Crystal, Space group, System, Method, Remark, Result, experimental value
AgHfPt2, #139, -, r²SCAN, -, unscreened plasma energy of free electrons 4.92 eV; least unscreened plasma energy over polarisations 4.22 eV; lowest plasmon 13.26 eV; interband onset 0.87 eV; sunlight absorbed by an opaque piece 47 %; daylight through a 10 nm film 20 %, -
ZnAl2S4, Fd-3m, -, r²SCAN+rVV10, -, shear modulus 51 GPa; Young's modulus 130 GPa, -
Bi6O12W, #148, -, r²SCAN+rVV10, -, highest phonon frequency 818 cm-1; mean phonon frequency 273 cm-1; Debye temperature of the mean phonon frequency 523 K; widest phonon gap 125 cm-1; zero point energy 50.7 meV/atom; isochoric specific heat at 298 K 0.244 J/(g K), -
BiEuRb, #129, -, r²SCAN+rVV10, -, other spins edge below the valence band top 0.93 eV; other spins edge above the conduction band bottom 0.08 eV, -
O6Os2Sr, #162, -, r²SCAN, -, lowest optical phonon at the zone centre (negative if imaginary) 102.0 cm⁻¹, -
Ag3Se4V, #31, -, r²SCAN+rVV10, -, mean Bader charge (Ag) 0.38 e; mean Bader charge (V) 1.44 e; mean Bader charge (Se) -0.64 e, -
AlScSe5Zr, #31, -, r²SCAN+rVV10, -, net magnetic moment 0.00 μB per atom, -
scheelite lutetium orthoniobate, #88, -, PBEsol, -, hole mass (harmonic mean over directions) 1.919 m_e; highest zone-centre vibration of the computed cell 783.0 cm⁻¹, -
SrAu2F12 (strontium hexafluoroaurate(V)), #115, CB electrons, r²SCAN+SOC, -, Seebeck coefficient at 900 K (doping 1e+18 per cm³) -772 μV/K; Seebeck coefficient at 900 K (doping 1e+19 per cm³) -574 μV/K; Seebeck coefficient at 900 K (doping 1e+20 per cm³) -376 μV/K; Seebeck coefficient at 900 K (doping 1e+21 per cm³) -185 μV/K, -
CrPTa, #62, -, r²SCAN, -, highest mode slope 3.0 cm-1/GPa; highest mode Gruneisen parameter 1.66; least Gruneisen parameter of modes from 50 cm-1 1.24; bulk modulus 232 GPa, -
BaIn4Sr2, #71, -, r²SCAN, -, interband ε2 (3 eV) 7.3; interband ε2 (5 eV) 4.7, -
NSc2Zn, #194, -, r²SCAN, -, redness a* less yellowness b* 10.2, -
niobium titanium oxide glass (Ti/(Nb+Ti) = 0.49), -, -, r²SCAN+rVV10, a learned potential made the glass, density 4.25 g/cm³, -
Ga4HgP4Se, #160, -, r²SCAN, signs depend on the cell's orientation, electrons' part of the Pockels coefficient (r22) 2.37 pm/V; electrons' part of the Pockels coefficient (r51) 1.65 pm/V; electrons' part of the Pockels coefficient (r33) -3.25 pm/V; electrons' part of the Pockels coefficient (r13) 1.76 pm/V, -
At4SiSr4, #12, -, r²SCAN+rVV10, -, field gradient Vzz (Si) 0.65 ×10²¹ V/m²; field gradient's asymmetry (Si) 0.90, -
monoclinic LuTaO4 (010) on top of SiO2 (110) (I-42d), -, -, r²SCAN+rVV10 with HSE06 band edges, -, valence offset (film less substrate) 0.53 eV; conduction offset (film less substrate) -1.59 eV, -
ScZnZr2, #139, -, r²SCAN, -, states at the Fermi level per eV per atom of its element (Sc 3d) 0.72; states at the Fermi level per eV per atom of its element (Zr 4d) 0.75; states at the Fermi level per eV per atom of its element (Zn 3d) 0.010, -
tetragonal TiAl (110)/rock-salt MgO (100) stack, -, -, r²SCAN+rVV10, this method failed a lab check: work of separation, work of separation 0.645 J/m², -
eta-trimanganese dinitride, -, magnetic ordering: ferromagnetic, r²SCAN, -, volume 10.4 Å³ per atom, -
Zr5Rh2Al4, Pbam, -, r²SCAN, -, calculated band gap 0.00 eV, -
CdClO4Tc, #12, -, r²SCAN, -, field gradient Vzz (Cd) 5.35 ×10²¹ V/m²; field gradient's asymmetry (Cd) 0.34; field gradient Vzz (Tc) 0.83 ×10²¹ V/m²; field gradient's asymmetry (Tc) 0.59; quadrupole coupling size (Tc) 2.58 MHz; highest NQR line (Tc) 0.418 MHz, -
AlN glass, -, B_i, HSE06, this method failed its lab check in oxides; a learned potential made the glass, standard deviation over sites of the transition level above valence band (+3/+2) 0.34 eV; standard deviation over sites of the transition level above valence band (+2/+1) 0.50 eV; standard deviation over sites of the transition level above valence band (+3/+1) 0.33 eV, -
Cs2Mg2Te3, #12, -, r²SCAN+rVV10, -, mean electron effective mass 0.28 electron masses, -
Se2TeY2, #71, -, r²SCAN+rVV10, -, mean on site force constant (Y) 117 N/m; mean on site force constant (Te) 82 N/m; mean on site force constant (Se) 101 N/m, -
NiSiSr, #129, -, PBEsol+DMFT, -, calculated band gap 0.00 eV, -
I6InTl2Y, #146, -, r²SCAN+rVV10, -, mean Bader basin volume (Tl) 35.0 Å³; mean Bader basin volume (Y) 16.0 Å³; mean Bader basin volume (In) 31.4 Å³; mean Bader basin volume (I) 52.4 Å³, -
RuTi3W2, #123, -, PBEsol, -, resistivity at 300 K 19.7 μΩ cm, -
Zn2SnO4 (dizinc stannate), #65, "(110) surface plane, 4.8 Å thin film", G0W0+BSE, -, binding energy of the lowest direct exciton 1.285 eV; energy of the lowest bright exciton 3.534 eV, -
Au3Fe, #59, with the lattice vectors of TaAu3, AM05, -, net magnetic moment 0.81 μB per atom, "unstrained Au3Fe (alloy, Fm-3m): saturation moment per atom = 0.725 μB"
Cd4Mg3S6Se, #8, "Bi_S (site 2 of 6), site fraction 1/12", r²SCAN, -, net spin moment of the cell 1 μB; largest spin moment on one atom 0.338 μB, -
C4KLaN8Si, #18, -, r²SCAN, -, elastic constant (C44) 17.2 GPa; elastic constant (C55) 11.2 GPa; elastic constant (C66) 33.8 GPa, -
Pd14ScV, #123, "neutral Va_Pd (site 3 of 5), periodic cell with 32 atoms", r²SCAN, -, density of states within about 0.4 eV of the Fermi level 1.100 states/eV per atom; spin polarisation near the Fermi level 18.82 %; largest spin moment on one atom 1.791 μB, -